formula  space group  case  method  remark  result  experiment
AuNiBi₂ intermetallic  #164  (101̄0) face, d_slab = 7.5 Å  DFT-PBEsol  -  average DOS within approximately ±0.2 eV of the Fermi level 0.610 states/eV per atom  -
Hf₄FeCuP₂ (hafnium iron copper phosphide)  #6  [001] axis strained by +3%, remaining dimensions unchanged  DFT-PBEsol  -  average DOS within approximately ±0.2 eV of the Fermi level 0.635 states/eV per atom; strain-induced change in total energy 10.18 meV atom⁻¹; uniaxial stress (+ tensile, − compressive) 7.307 GPa  -
Cu3Si  P63/mmc  (0001) surface, 4.1 Å film  HSEsol  doubtful  average DOS within approximately ±0.2 eV of the Fermi level 0.300 states/eV per atom  -
CoNiAgCu intermetallic  #25  +1% [001] uniaxial strain  DFT (LDA)  -  average DOS within approximately ±0.2 eV of the Fermi level 1.140 states/eV per atom; Fermi-surface average of v_F 2.377 10⁵ m/s; spin polarization ratio near the Fermi energy -64.42 %; highest spin moment of any atom 1.549 μB; magnetocrystalline anisotropy K per atom (K > 0 for an easy axis) 0.068 meV atom⁻¹; volumetric magnetocrystalline anisotropy K_mc (positive for easy axis, negative for easy plane) 0.913 MJ/m³  -
Cu₂Ni₃Sn₂ intermetallic  #166  at the lattice parameters of Au₂Ni₃Sn₂  r²SCAN+rVV10  -  average DOS within approximately ±0.2 eV of the Fermi level 0.491 states/eV per atom  -
Ni7Al  I4/mmm  (100) surface, 8.7 Å film  r²SCAN+rVV10  -  average DOS within approximately ±0.2 eV of the Fermi level 0.981 states/eV per atom; spin polarization ratio near the Fermi energy -65.52 %; highest spin moment of any atom 0.811 μB  -
ZrVCu₂Ge₄ (zirconium vanadium copper germanide)  #99  -  DFT-r2SCAN  -  average DOS within approximately ±0.2 eV of the Fermi level 0.243 states/eV per atom  -
Sc2SiSe  R-3m  -  r²SCAN-L  -  average DOS within approximately ±0.2 eV of the Fermi level 0.190 states/eV per atom; Fermi-surface average of v_F 5.169 10⁵ m/s  -
LaIrRh  Imma  -  HSEsol  -  average DOS within approximately ±0.2 eV of the Fermi level 0.301 states/eV per atom  -
Sc₆In₂N (scandium indium nitride)  #225  (111) in-plane biaxial strain of -1.5%  DFT-PBEsol  -  average DOS within approximately ±0.2 eV of the Fermi level 0.858 states/eV per atom; strain-induced change in total energy 5.577 meV atom⁻¹; mean biaxial stress (tension positive) -3.066 GPa  -
YRh2P2  P4/nmm  -  EV93  -  average DOS within approximately ±0.2 eV of the Fermi level 0.506 states/eV per atom  -
Ti₃Cu₄ intermetallic  #139  -  LAK  -  average DOS within approximately ±0.2 eV of the Fermi level 0.342 states/eV per atom; spin polarization ratio near the Fermi energy -7.36 %; highest spin moment of any atom 0.387 μB  ordered moment = 0.17 μB (single crystal, for Ti, 5 K, single-crystal neutron diffraction)
PtCu₄Ga intermetallic  #164  (101̄0) face, d_slab = 14.4 Å  SG4  -  average DOS within approximately ±0.2 eV of the Fermi level 0.317 states/eV per atom  -
Ni2SnSb  -  (010) film, about 10 Å thick (on the ordered crystal's own axes), with Au for the outermost Sn  DFT-r2SCAN  -  average DOS within approximately ±0.2 eV of the Fermi level 0.587 states/eV per atom  -
Pb₂FeTaO₆ (lead iron tantalate)  #123  (110) in-plane biaxial strain of -3.6%  DFT-r2SCAN  not the ground state  average DOS within approximately ±0.2 eV of the Fermi level 0.089 states/eV per atom; spin polarization ratio near the Fermi energy -47.13 %; highest spin moment of any atom 4.058 μB; strain-induced change in total energy 35.83 meV atom⁻¹; mean biaxial stress (tension positive) -12.78 GPa  unstrained Pb2FeTaO6 (alloy, R3m): ordered moment = 3.08 μB (for Fe, 10 K, neutron powder diffraction)
TaNb₃Mo₄ intermetallic  #47  +1.6% [010] uniaxial strain  DFT-HSE06  -  average DOS within approximately ±0.2 eV of the Fermi level 0.555 states/eV per atom; strain-induced change in total energy 1.385 meV atom⁻¹; uniaxial stress (+ tensile, − compressive) 2.111 GPa  -